Calculated properties

## Mn2O3F (Amm2)
r2SCAN+U results
pressure coefficient of the band gap dE_g/dP: -83.0 meV/GPa
calculated V(dE_g/dV): 9.45 eV
logarithmic volume derivative of the magnetic moment: 0.05
bulk modulus: 114 GPa

## MgS (magnesium sulfide) (P63mc)
r²SCAN results
pressure coefficient of the band gap dE_g/dP: 88.0 meV/GPa
calculated V(dE_g/dV): -5.27 eV
calculated direct band gap deformation potential ∂Eg,dir/∂ln V: -5.27 eV
bulk modulus: 59.9 GPa
expt.: MgS (Fm-3m): bulk modulus = 78.9 GPa (powder, high-pressure equation of state)

## intermetallic Sr3AlBi3 (Cmce)
r2SCAN+rVV10 results
pressure coefficient of the band gap dE_g/dP: -42.8 meV/GPa
calculated V(dE_g/dV): 1.48 eV
calculated direct band gap deformation potential ∂Eg,dir/∂ln V: 1.48 eV
bulk modulus: 34.6 GPa

## AcBr3 (actinium bromide) (P63/m)
r2SCAN+rVV10 results
pressure coefficient of the band gap dE_g/dP: -33.0 meV/GPa
calculated V(dE_g/dV): 0.95 eV
calculated direct band gap deformation potential ∂Eg,dir/∂ln V: 0.95 eV
bulk modulus: 28.6 GPa

## C15H9N (Fdd2)
r2SCAN+rVV10 results
pressure coefficient of the band gap dE_g/dP: -222 meV/GPa
calculated V(dE_g/dV): 2.40 eV
calculated direct band gap deformation potential ∂Eg,dir/∂ln V: 0.74 eV
bulk modulus: 10.8 GPa

## 3R-NbS2
r2SCAN+rVV10 results
pressure coefficient of the band gap dE_g/dP: -24.1 meV/GPa
calculated V(dE_g/dV): 0.90 eV
calculated direct band gap deformation potential ∂Eg,dir/∂ln V: 0.49 eV
logarithmic volume derivative of the magnetic moment: 0.50
bulk modulus: 37.4 GPa
expt.: bulk modulus = 57 GPa (3-layer polytype, powder X-ray diffraction in a diamond anvil cell to 14 GPa)

## C6H8N10S2Zn (P-1)
r2SCAN+rVV10 results
pressure coefficient of the band gap dE_g/dP: -118 meV/GPa
calculated V(dE_g/dV): 1.63 eV
calculated direct band gap deformation potential ∂Eg,dir/∂ln V: 1.63 eV
bulk modulus: 13.9 GPa

## Cd5ZnO6 (cadmium zinc oxide) (C2/m)
r²SCAN results
pressure coefficient of the band gap dE_g/dP: 16.0 meV/GPa
calculated V(dE_g/dV): -2.43 eV
calculated direct band gap deformation potential ∂Eg,dir/∂ln V: -2.35 eV
bulk modulus: 152 GPa

## YbClF (P4/nmm)
r²SCAN results
pressure coefficient of the band gap dE_g/dP: -50.6 meV/GPa
calculated V(dE_g/dV): 3.16 eV
calculated direct band gap deformation potential ∂Eg,dir/∂ln V: 3.18 eV
bulk modulus: 62.5 GPa

## CaSb4Te7 (P-3m1)
r2SCAN+rVV10 results
pressure coefficient of the band gap dE_g/dP: -104 meV/GPa
calculated V(dE_g/dV): 3.13 eV
calculated direct band gap deformation potential ∂Eg,dir/∂ln V: 3.13 eV
bulk modulus: 30.1 GPa

## RbCrP2Se3S4 (C2)
r2SCAN+rVV10 results
pressure coefficient of the band gap dE_g/dP: -20.9 meV/GPa
calculated V(dE_g/dV): 0.44 eV
calculated direct band gap deformation potential ∂Eg,dir/∂ln V: 0.48 eV
logarithmic volume derivative of the magnetic moment: 0.10
bulk modulus: 20.9 GPa

## Sr2InMoO6 (P21/c)
r2SCAN+U results
pressure coefficient of the band gap dE_g/dP: -6.8 meV/GPa
calculated V(dE_g/dV): 1.06 eV
calculated direct band gap deformation potential ∂Eg,dir/∂ln V: 1.15 eV
logarithmic volume derivative of the magnetic moment: 0.28
bulk modulus: 156 GPa

## Na2O2·8H2O (C2/c)
r2SCAN+rVV10 results
pressure coefficient of the band gap dE_g/dP: 196 meV/GPa
calculated V(dE_g/dV): -5.65 eV
calculated direct band gap deformation potential ∂Eg,dir/∂ln V: -5.70 eV
bulk modulus: 28.8 GPa

## Sr2LaRuO6 (strontium lanthanum ruthenium oxide) (P21/c)
r²SCAN results
pressure coefficient of the band gap dE_g/dP: -4.2 meV/GPa
calculated V(dE_g/dV): 0.56 eV
calculated direct band gap deformation potential ∂Eg,dir/∂ln V: 0.52 eV
logarithmic volume derivative of the magnetic moment: 0.10
bulk modulus: 134 GPa

## BaSbAsO6 (P312)
r²SCAN results
pressure coefficient of the band gap dE_g/dP: 55.7 meV/GPa
calculated V(dE_g/dV): -5.58 eV
calculated direct band gap deformation potential ∂Eg,dir/∂ln V: -5.92 eV
bulk modulus: 100 GPa

## Na2CdBr4 (sodium cadmium bromide) (Cmmm)
r2SCAN+rVV10 results
pressure coefficient of the band gap dE_g/dP: 8.0 meV/GPa
calculated V(dE_g/dV): -0.14 eV
calculated direct band gap deformation potential ∂Eg,dir/∂ln V: 0.01 eV
bulk modulus: 17.7 GPa

## CaSi(BO3)2 (R-3)
r²SCAN results
pressure coefficient of the band gap dE_g/dP: 11.2 meV/GPa
calculated V(dE_g/dV): -1.60 eV
calculated direct band gap deformation potential ∂Eg,dir/∂ln V: -0.72 eV
bulk modulus: 143 GPa

## ordered Hg0.2Cd0.8S (R3m)
r2SCAN+rVV10 results
pressure coefficient of the band gap dE_g/dP: 29.1 meV/GPa
calculated V(dE_g/dV): -1.83 eV
calculated direct band gap deformation potential ∂Eg,dir/∂ln V: -1.83 eV
bulk modulus: 62.9 GPa

## ZnRhF5 (zinc rhodium fluoride) (C2/c)
r²SCAN results
pressure coefficient of the band gap dE_g/dP: 24.0 meV/GPa
calculated V(dE_g/dV): -1.66 eV
calculated direct band gap deformation potential ∂Eg,dir/∂ln V: -1.66 eV
bulk modulus: 69.0 GPa

## TlInS2-III
r²SCAN results
pressure coefficient of the band gap dE_g/dP: -68.7 meV/GPa
calculated V(dE_g/dV): 3.67 eV
bulk modulus: 53.4 GPa

## C20H20AgF6N4Sb (I-4)
r2SCAN+rVV10 results
pressure coefficient of the band gap dE_g/dP: -107 meV/GPa
calculated V(dE_g/dV): 1.31 eV
calculated direct band gap deformation potential ∂Eg,dir/∂ln V: 1.34 eV
bulk modulus: 12.2 GPa

## pyrophanite (MnTiO3)
r2SCAN+U results
pressure coefficient of the band gap dE_g/dP: -21.9 meV/GPa
calculated V(dE_g/dV): 3.80 eV
calculated direct band gap deformation potential ∂Eg,dir/∂ln V: 3.71 eV
logarithmic volume derivative of the magnetic moment: 0.13
bulk modulus: 174 GPa
expt.: bulk modulus = 170 GPa

## La3CrWO6S3 (P63/m)
r²SCAN results
pressure coefficient of the band gap dE_g/dP: -2.5 meV/GPa
calculated V(dE_g/dV): 0.27 eV
calculated direct band gap deformation potential ∂Eg,dir/∂ln V: 0.10 eV
logarithmic volume derivative of the magnetic moment: 0.40
bulk modulus: 109 GPa

## BaLa2O4 (barium lanthanum oxide) (Fd-3m)
r²SCAN results
pressure coefficient of the band gap dE_g/dP: 30.7 meV/GPa
calculated V(dE_g/dV): -2.86 eV
calculated direct band gap deformation potential ∂Eg,dir/∂ln V: -2.86 eV
bulk modulus: 92.9 GPa